Formula	Symmetry	Case	Method	Remark	Result	experimental value
orthorhombic GaAlO3	#33	N_O center, site 4a at 0.02 0.68 0.06	r²SCAN with HSE06 band edges	-	ZPL energy for electron capture by the 0 charge state 3.20 eV; lattice relaxation energy for electron capture by the 0 charge state 1.35 eV; average phonon energy ⟨ħω⟩ for electron trapping at a defect of charge 0 70 meV; lower limit on the Huang–Rhys factor for electron capture by a center of charge 0 19.3; classical barrier for nonradiative electron capture in the 0 charge state 0.63 eV; luminescence peak if a centre of charge 0 captures an electron radiatively 1.85 eV	-
greenockite (CdS)	-	-	SCAN	-	computed E_gap 1.57 eV	band gap 2.42 eV (bulk)
orthorhombic TiCuZnCd	#47	-	r²SCAN	-	atomic volume 15.7 Å3/atom	-
beta-Si3N4	P63/m	C on N's site next to Ge on Si's site	HSE06	some electrons of C_N–Ge_Si(-3) may be the host's own	metastable triple acceptor level (2-/3-) above Ev 4.48 eV; metastable triple acceptor level (2-/3-) below Ec 1.30 eV	-
trigonal Sr3MgTa2O9	#164	holes	r²SCAN with spin–orbit coupling	-	600 K Seebeck coefficient when doped to 1e+18 carriers per cubic centimeter 802 μV/K; 600 K Seebeck coefficient when doped to 1e+19 carriers per cubic centimeter 603 μV/K; 600 K Seebeck coefficient when doped to 1e+20 carriers per cubic centimeter 405 μV/K; 600 K Seebeck coefficient when doped to 1e+21 carriers per cubic centimeter 210 μV/K	-
Hf3Zr3CoBi2	P-62m	-0.5% biaxial strain in the (0001) plane	r²SCAN	-	atomic volume 21.5 Å3/atom	-
tetragonal PbO	#129	-	PBE	-	atomic volume 23.1 Å3/atom	volume 19.65 Å³/atom (30 K, diffraction)
triclinic C14H20N6NiS4	#2	-	r²SCAN+rVV10	-	first-order pressure coefficient of the electronic gap -40.1 meV/GPa; computed band gap volume deformation potential 0.46 eV; computed logarithmic volume derivative of the minimum direct bandgap 0.58 eV; bulk modulus 11.4 GPa	-
orthorhombic NaB3H8	#31	conduction-band electrons	r²SCAN with spin–orbit coupling	-	600 K Seebeck coefficient when doped to 1e+18 carriers per cubic centimeter -699 μV/K; 600 K Seebeck coefficient when doped to 1e+19 carriers per cubic centimeter -501 μV/K; 600 K Seebeck coefficient when doped to 1e+20 carriers per cubic centimeter -303 μV/K; 600 K Seebeck coefficient when doped to 1e+21 carriers per cubic centimeter -118 μV/K	-
orthorhombic Mg2Rh3In	#65	-2.25% uniaxial strain along [100], other dimensions held	PBEsol	-	softest optical mode frequency at q = 0 (negative if unstable) 87.11 cm⁻¹	-
cubic CuNi2O4	#227	double counting: fixed, bands: pbesol, kelvin: 600	PBEsol+DMFT at 600 K with a fixed double counting	-	DMFT magnetic-ion character of the band-edge states (lesser of the two edge values, 0 if there is no gap or a broad band defines it) 0.00 %	-
orthorhombic TiVB2	#38	-	PBEsol	-	bulk modulus K 250 GPa	-
hexagonal BaPdAu	#187	-	r²SCAN	-	ΔEf -0.69 eV atom⁻¹	-
(10-10) hexagonal Mg2Co3Ga surface	#194	8.4 Å film	HSE06	doubtful: it includes the strain energy of another functional's geometry	surface energy γ 1.44 J m-2	-
orthorhombic Cu2AuAl	#59	-	r²SCAN	-	second-order elastic constant C11 249 GPa; second-order elastic constant C12 104 GPa; second-order elastic constant C13 115 GPa; second-order elastic constant C22 236 GPa; second-order elastic constant C23 119 GPa; second-order elastic constant C33 220 GPa	-
triclinic C6H17NO2P2	#2	-	HSE06	-	computed direct band gap 6.19 eV; bandgap calculated with spin–orbit coupling (SOC) 6.19 eV	-
orthorhombic Ag3RhF8	#21	-	r²SCAN	-	log-log slope of magnetic moment versus volume 0.73; bulk modulus 27.2 GPa	-
orthorhombic Pt5Zn2Si	#55	-	r²SCAN	-	ratio of absorption cross-section to particle volume for a small sphere suspended in water at wavelengths of 400 to 700 nm 16 μm²/μm³; ratio of absorption cross-section to particle volume for a small sphere suspended in water at wavelengths of 700 to 1350 nm 2.7 μm²/μm³	-
orthorhombic NbNi3	#59	-	r²SCAN	-	average interband contribution to Im(ε) in the 800–2500 nm range 35	-
K2TlInBr6	R3	-	r²SCAN+rVV10	-	ΔEf -1.37 eV atom⁻¹	-
amorphous HfO2-SiO2-ZrO2-Al2O3 (26.3 mol% SiO2, 17.9 mol% ZrO2 and 5.3 mol% Al2O3, balance HfO2)	-	-	r²SCAN+rVV10	a learned potential made the glass	κ_min (Cahill-Pohl, 300 K) 0.94 W m-1 K-1; Cahill–Pohl κ_min in the high-temperature limit 1.0 W m-1 K-1; longitudinal sound velocity 4.91 km s⁻¹; transverse sound velocity 2.69 km s⁻¹	-
tetragonal VO	#129	-	LDA	-	atomic volume 8.4 Å3/atom	VO (Fm-3m): volume 8.74 Å³/atom (diffraction)
trigonal BaSc2S3	#164	-	r²SCAN	-	bulk modulus K 79 GPa	-
(112) orthorhombic Ca6FeN5 surface	#57	-	r²SCAN	-	surface energy γ 0.84 J m-2	-
triclinic Cu7Au4Ge	#2	-	r²SCAN	-	ΔEf 0.05 eV atom⁻¹	-
tetragonal HgZn4Si5As10	#82	-	r²SCANh, of the electrons alone, at long wavelengths	-	RI 3.288; Δn 0.016	-
orthorhombic MnCoB	#69	-	r²SCAN	-	mean Bader basin volume V_Bader of Mn 9.4 Å3; mean Bader basin volume V_Bader of Co 10.0 Å3; mean Bader basin volume V_Bader of B 7.9 Å3	-
tetragonal Ti4MoAu3	#123	-	r²SCAN	-	magnetic polarization J 0.24 T; spin polarisation at the Fermi level 22 %	-
rhombohedral MgZnO2	#166	Zn_i center	r²SCAN with HSE06 band edges	further charges may be stable	unpaired electron number in the q = +2 state 0.00; unpaired electron number in the q = +1 state 1	-
orthorhombic Sr4RhTaO8	#65	F_O center, site 4i at 0 0.16 0	HSE06	-	donor level (+/0) above Ev 2.24 eV; donor level (+/0) below Ec 1.26 eV; acceptor level (0/-) above Ev 2.57 eV; acceptor level (0/-) below Ec 0.93 eV	-
orthorhombic Ga2AlP2Bi	#44	-	PBEsol	-	calculated density 5.162 g/cm3; average nearest-neighbor distance ⟨dNN⟩ 2.417 Å; a 4.038 Å; b-axis lattice constant 12.14 Å; unit-cell parameter c 5.739 Å; mean bond length between the Bi site and its 4 nearest neighbours 2.686 Å	-
monoclinic C11H15NO2	#4	-	r²SCAN+rVV10	-	E(VB) − E(VB−1) 0.00 eV	-